compound & symmetry & case & functional & remark & result & experimental value \\
\hline
strontium ruthenium oxide (Sr$_{2}$Ru$_{7}$O$_{18}$) & P$\bar{1}$ & - & DFT (r2SCAN) & - & compression modulus 129 GPa & - \\
GeO$_{4}$Ti & I$\bar{4}$m2 & - & DFT (r2SCAN) & without LO-TO splitting & top zone-centre optical mode 762 cm⁻¹ & - \\
ordered Cd$_{0.25}$Hg$_{0.5}$Zn$_{0.25}$S & Cm & under uniaxial strain of -0.5% in the [100] direction & Stillinger-Weber (force field) & - & cell volume per atom 24 A^3/atom & - \\
Sc$_{0.75}$Y$_{0.25}$B$_{12}$ & Fm$\bar{3}$m & random substitutional alloy & DFT (r2SCAN) & - & ΔE$_{mix}$ 0.6 meV per atom; interaction parameter Ω 0.039 eV per shared site; calculated density 3.02 g/cc; excess volume over the linear Vegard interpolation between end members 0.0 % & - \\
C$_{13}$H$_{13}$N$_{3}$O$_{4}$ & Pc & - & r²SCAN+rVV10 & - & C$_{44}$ 1.1 GPa; C$_{55}$ 4.8 GPa; C$_{66}$ 11.7 GPa; C$_{15}$ -0.6 GPa; C$_{25}$ 1.1 GPa; C$_{35}$ -4.9 GPa & - \\
V6Au & R-3 & - & DFT (r2SCAN) & - & V 3d projected DOS at the Fermi level (states/eV per V atom) 0.84; Au 5d projected DOS at the Fermi level (states/eV per Au atom) 0.18 & - \\
lanthanum nickel antimonide (LaNiSb) & P$\bar{6}$m2 & - & DFT (r2SCAN) & - & density of states at the Fermi level with spin-orbit coupling 0.54 per eV per atom & - \\
intermetallic HfZr$_{12}$Bi$_{3}$ & Pmmm & - & DFT (r2SCAN) & - & Fermi-level density of states 1.21 per eV per atom & - \\
strontium vanadium oxide (Sr$_{2}$V$_{3}$O$_{8}$) & C2/m & (31$\bar{1}$) surface plane, O-terminated, with O and V beneath & r²SCAN+U & - & V magnetic moment (topmost sites, within atomic spheres) 0.72 μB & - \\
LiScVO4 & Imma & - & r²SCAN+U & - & ΔE$_{f}$ -3.0 eV per atom & - \\
TiCu4ZnAl2 & P4/mmm & - & DFT (r2SCAN) & - & lightness (L*) 79; CIE a* 1; CIE 1976 b* coordinate 3; CIELAB chroma C* 3 & - \\
PtAuZn2 & P4/mmm & - & DFT (r2SCAN) & - & mean Bader charge on platinum atoms -0.73 e; mean Bader charge on gold atoms -0.52 e; mean Bader charge on zinc atoms 0.62 e & - \\
chalcopyrite As$_{2}$MgSi & I$\bar{4}$2d & light: 450, lifetime: 1, gap: HSE06, bands: semilocal & a photovoltaic cell's simulation (drift-diffusion, with HSE06's gap and AMSET on r²SCAN's bands) & - & power conversion efficiency under 450 nm laser illumination 40.0 %; V$_{oc}$ under 450 nm laser irradiation 1.31 V; short-circuit responsivity under a 450 nm laser 360 mA/W; fill factor (FF) under a 450 nm laser 85 % & - \\
AgNbO4 & P-1 & - & DFT (r2SCAN) & - & calculated density 5.34 g/cc; decomposition energy ΔE$_{d}$ (compound minus competing phases) 19 meV per atom; E$_{coh}$ 5.18 eV per atom & - \\
Rb2LiScF6 & Fm-3m & - & G0W0 with spin-orbit coupling & - & theoretical VBM–CBM gap 12.1 eV & - \\
CGaMn$_{2}$ MAX phase & P6$_{3}$/mmc & - & DFT (r2SCAN) & - & nearest-neighbour bond length d(Mn–C) 1.98 Å; nearest-neighbour bond length d(Mn–Ga) 2.65 Å & - \\
C$_{24}$H$_{16}$F$_{4}$I$_{2}$N$_{2}$ & P$\bar{1}$ & under uniaxial strain of +1.2% in the [010] direction & r²SCAN+D3(BJ) & doubtful: the k-points may have missed a band edge, or a crossing of bands & effective mass of electrons 7.18 mₑ & - \\
intermetallic Ti$_{5}$Fe$_{4}$Ir & P4/mmm & - & DFT (r2SCAN) & - & local magnetic moment on Ir 0.09 μB & - \\
Ca$_{2}$CuF$_{2}$O$_{2}$ & I4/mmm & - & SevenNet-l3i5 (machine-learned potential) & doubtful: the cell is unstable against strain in DFT & C11 180.4 GPa; C12 61.72 GPa; C13 48.52 GPa; C33 185.3 GPa; C44 -52.51 GPa & - \\
F$_{8}$FeH$_{2}$Na$_{2}$ & C2/m & - & r²SCAN+U & - & nearest-neighbour bond length d(H–F) 0.98 Å; nearest-neighbour bond length d(Fe–F) 1.79 Å; nearest-neighbour bond length d(Na–F) 2.33 Å & - \\
Li5AlO4 & Pbca & N on O's site, site 8c at 0.01 0.51 0.75, in the growth that favours it most & r²SCAN with HSE06 band edges & - & defect formation energy E^f for a mid-gap Fermi level 2.02 eV & - \\
C12H8FeN2 & P21/m & - & r²SCAN+rVV10 & - & Pugh's ratio B/G 2.57; compressional wave velocity 3.39 km/s; transverse sound velocity 1.72 km/s; v$_{m}$ 1.92 km/s; Debye temperature 267 K; minimum lattice contribution to the thermal conductivity 0.83 W/(m K) & - \\
intermetallic Sc$_{5}$Mg$_{4}$Ti & P4/mmm & - & DFT (r2SCAN) & - & ⟨V$_{Bader}$⟩(Sc) 18.3 Å3; ⟨V$_{Bader}$⟩(Mg) 26.0 Å3; ⟨V$_{Bader}$⟩(Ti) 33.2 Å3 & - \\
ScIrAl5 & P4/mmm & - & DFT (r2SCAN) & - & lightness (L*) 78; CIE a* -2; CIE 1976 b* coordinate 2; CIELAB chroma C* 3 & - \\
manganese titanium silicide (Mn$_{2}$TiSi) & P4/mmm & - & r²SCAN with spin–orbit coupling & - & magnetocrystalline anisotropy K 1.58 MJ/m³; anisotropy energy E$_{ani}$ 0.25 meV per magnetic atom; anisotropy field 5.4 T; magnetic hardness parameter √(K/(μ₀M_s²)) 1.92; upper limit of the energy product 107 kJ/m³; spin magnetization 0.74 T & - \\
ordered GeS$_{0.2}$Se$_{0.4}$Te$_{0.4}$ & R3m & - & PET-OMAD-S (machine-learned potential) & - & lowest optical phonon frequency at Γ (imaginary shown as negative) 41.96 cm⁻¹; average κ$_{L}$ at room temperature 1.087 W/(m K); κ$_{lat}$ ⊥ c at room temperature 1.167 W/(m K); c-axis κ$_{lat}$ at room temperature 0.927 W/(m K); direction-averaged lattice contribution to the thermal conductivity at room temperature with every element isotopically pure 1.091 W/(m K) & - \\
CuO$_{3}$Se & Pbca & - & r²SCAN+U & - & Cu 3d orbital occupancy per atom 9.2; normalized first moment of the occupied Cu 3d projected density of states about the VBM -3.33 eV; Se 4p orbital occupancy per atom 2.1; normalized first moment of the occupied Se 4p projected density of states about the VBM -4.94 eV; O 2p orbital occupancy per atom 5.0; normalized first moment of the occupied O 2p projected density of states about the VBM -3.06 eV & - \\
calcium germanide (CaGe) & Cmcm & (110) surface plane, Ca-terminated, with Ge beneath & DFT (r2SCAN) & - & surface energy 1.1 J/m² & - \\
defect chalcopyrite Ga$_{2}$HgSe$_{4}$ & - & - & r²SCAN and r²SCAN+rVV10 & signs depend on the cell's orientation & electrooptic constant r$_{41}$ -5.71 pm/V; electrooptic constant r$_{63}$ -4.65 pm/V; electrooptic constant r$_{51}$ 0.86 pm/V; electrooptic constant r$_{13}$ 0.75 pm/V & - \\
C6H2Cl2O4 & P21/c & +2% biaxial strain in the (001) plane, other dimensions held & rVV10 & - & harmonic mean of the directional hole effective masses 3.084 mₑ; energy relative to the unstrained structure 1.488 meV per atom; mean biaxial stress (tension positive) 0.870 GPa & - \\
SnS & P212121 & (100) surface, ending in Sn over Sn and S, from the bulk band edges & hybrid DFT (HSE06) & - & valence band maximum below the vacuum level 5.4 eV & SnS (Pnma): surface ionisation energy = 4.71 eV (single crystal, (100) face, XPS valence band edge and secondary electron cutoff) \\
iridium boride (IrB) & Pnma & - & DFT (PBEsol) & - & cell volume per atom 11 A^3/atom & - \\